Simulation summary

formula  space group  observed  functional  B$_{0}$ [GPa]
ordered Zr$_{3}$In$_{0.75}$Al$_{0.25}$  P4/mmm  -  r2SCAN  100
Co$_{4}$Hf$_{3}$V  P4/mmm  -  PBEsol  163
CaLa$_{2}$O$_{6}$Ti  R$\bar{3}$  -  PBEsol  122
O$_{2}$Zr  I4/mmm  O2Zr (phase not stated): bulk modulus 212 GPa  r2SCAN  173
AgAuCaPd  I$\bar{4}$m2  -  PBEsol  99
trippkeite As$_{2}$CuO$_{4}$  -  -  r2SCAN+U+rVV10  47
AlIr$_{2}$Y$_{2}$Zn  Ibam  -  r2SCAN  119
TaPt2  Cmcm  -  r2SCAN  265
Li3Bi  Immm  -  PBEsol  30
PbTe  Cmcm  PbTe (Fm-3m): bulk modulus 39.8 GPa  PET-MAD-S 1.6 (machine-learned potential)  39
chalcopyrite CuGaTe$_{2}$  -  bulk modulus 44 GPa (chalcopyrite)  r2SCAN  55
KYC8O8  P4/mcc  -  r2SCAN  49